Calculated properties

monoclinic Bi$_2$CoSnO$_6$ (space group P2$_1$/c); r²SCAN+U (remark: without LO-TO splitting); highest optical phonon frequency at Γ 599 cm^-1
orthorhombic C$_{15}$H$_{11}$NS (space group Cmc2$_1$); r²SCAN+rVV10; m$_e$* along a 2.2 m_0; m$_e$* along b 2.4 m_0; c-axis electron effective mass 4.1 m_0
monoclinic KSbP$_2$Se$_6$ (space group P2$_1$); r²SCAN+rVV10; mean atoms-in-molecules (AIM) basin volume for K 21.3 Å^3; mean atoms-in-molecules (AIM) basin volume for Sb 23.7 Å^3; mean atoms-in-molecules (AIM) basin volume for P 15.1 Å^3; mean atoms-in-molecules (AIM) basin volume for Se 33.2 Å^3
orthorhombic Ca$_3$Zn$_9$Al$_2$ (space group Immm); r2SCAN; heat of formation -0.28 eV atom⁻¹
trigonal In$_3$PAsSb (space group P3m1); WC (remark: doubtful: it includes the strain energy of another functional's geometry); heat of formation -0.12 eV atom⁻¹
trigonal RbKCu$_2$Te$_2$ (space group P-3m1), $\mathrm{H_{i}}$; the study of a defect (r²SCAN, against HSE06's band edges, with one trapped carrier's self-interaction removed); E$_f$(defect) at E$_F$ = (E$_V$ + E$_C$)/2 for the most favorable chemical potentials 1.26 eV
Heusler TiCo$_2$Si; PBEsol; heat of formation -0.73 eV atom⁻¹; vs experimental value: formation enthalpy -245 kJ/mol (at 298 K, by direct synthesis calorimetry)
tetragonal Rb$_2$VF$_4$ (space group I4/mmm); PBEsol+DMFT; largest persistent d-electron local moment in the paramagnet 2.982 Bohr magnetons; largest instantaneous d-electron local moment 3.012 Bohr magnetons
NbAs0.733P0.267 (space group I41md), random alloy; r2SCAN; mean Nb–As NN distance 2.62 angstrom; mean Nb–P NN distance 2.57 angstrom
Ca3Au4Ga7 (space group C2/m); r2SCAN; shortest Au–Ga bond length 2.59 angstrom; shortest Ca–Au bond length 3.08 angstrom; shortest Ca–Ga bond length 3.11 angstrom
β-GaSe (space group P63/mmc); r²SCAN+rVV10; sum of the elastic compliance constants s$_{11}$ and s$_{12}$ at 0 K 8.02 1/TPa; s$_{13}$(0 K) -2.21 1/TPa; s$_{33}$(0 K) 31.2 1/TPa
cubic Ba$_2$ZnSeO$_6$ (space group Fm-3m); AM05 (remark: without LO-TO splitting); highest optical phonon frequency at Γ 616 cm^-1
cubic V$_2$MoCr (space group Fm-3m), neutral vanadium-on-molybdenum antisite defect, 32-atom cell; r2SCAN; mean radial displacement of the defect's first coordination shell (positive outward) -0.009 angstrom; displacement d$_{max}$ of the most displaced host atom 0.035 angstrom
6H-perovskite Ba$_3$GdRu$_2$O$_9$; r2SCAN; mean atoms-in-molecules (AIM) basin volume for Ba 23.1 Å^3; mean atoms-in-molecules (AIM) basin volume for Gd 13.7 Å^3; mean atoms-in-molecules (AIM) basin volume for Ru 9.9 Å^3; mean atoms-in-molecules (AIM) basin volume for O 13.3 Å^3
rhombohedral Y$_4$O$_4$TeF$_2$ (space group R-3m), $\mathrm{H_{i}}$; a hydrogen-like model (on r²SCAN's band mass) (remark: a hydrogen-like estimate); defect acceptor level above the valence band edge 0.04 eV; depth of the deepest CTL from the closest band edge 0.04 eV
trigonal SnB$_2$O$_3$F$_2$ (space group P31m), $\mathrm{V_{Sn}}$, in the growth that favours it most; r²SCAN+rVV10 with HSE06 band edges (remark: further charges may be stable); charge-state -1 formation energy (E$_F$ at the VB maximum) 4.18 eV; charge-state -2 formation energy (E$_F$ at the VB maximum) 5.34 eV
tetragonal zircon BiVO$_4$ (space group I4$_1$/amd), -1.6% biaxial strain in the (001) plane; MACE-MPA-0 (machine-learned potential); E$_{strain}$ 4.303 meV/atom; average in-plane stress (σ$_{xx}$ + σ$_{yy}$)/2 (tensile > 0) -3.044 GPa
orthorhombic P(010) with a tetragonal WSi$_2$(001) overlayer; r²SCAN+rVV10 with HSE06 band edges (remark: this method failed a lab check: a barrier's change between two metals on one substrate); φ$_{Bn}$ 0.52 eV; φ$_{Bp}$ -0.13 eV
monoclinic Bi$_2$GaS$_4$Cl (space group C2/m); r²SCAN+rVV10; m$_e$* along b 0.22 m_0; effective mass of electrons at an angle of 13° to the normal of the ab plane 0.44 m_0; effective electron mass at 13° to the a direction 0.48 m_0
Cs3PS4 (space group I-43m); PET-MAD-S 1.6+D3(BJ) (machine-learned potential); heat of formation -1.21 eV atom⁻¹
orthorhombic AgSbS$_2$ (space group Fdd2); r2SCAN; 4d-projected electron count per Ag site in the occupied bands 9.9; normalized first moment of the occupied Ag 4d projected density of states about the VBM -3.62 eV; 5s-projected electron count per Sb site in the occupied bands 1.9; normalized first moment of the occupied Sb 5s projected density of states about the VBM -8.97 eV; 5p-projected electron count per Sb site in the occupied bands 2.4; 3p-projected electron count per S site in the occupied bands 4.7
cubic Tl$_2$CeNpO$_6$ (space group Fm-3m); r2SCAN; shortest Np–O bond length 2.07 angstrom; shortest Ce–O bond length 2.26 angstrom; shortest Tl–O bond length 3.06 angstrom
orthorhombic Hf$_3$Cu$_2$Ge$_3$ (space group Cmcm); r2SCAN; density of states at the Fermi level 0.43 per eV per atom
tetragonal MgCdHg$_2$Se$_4$ (space group I-42m); SOGGA11 (remark: without LO-TO splitting); highest optical phonon frequency at Γ 246 cm^-1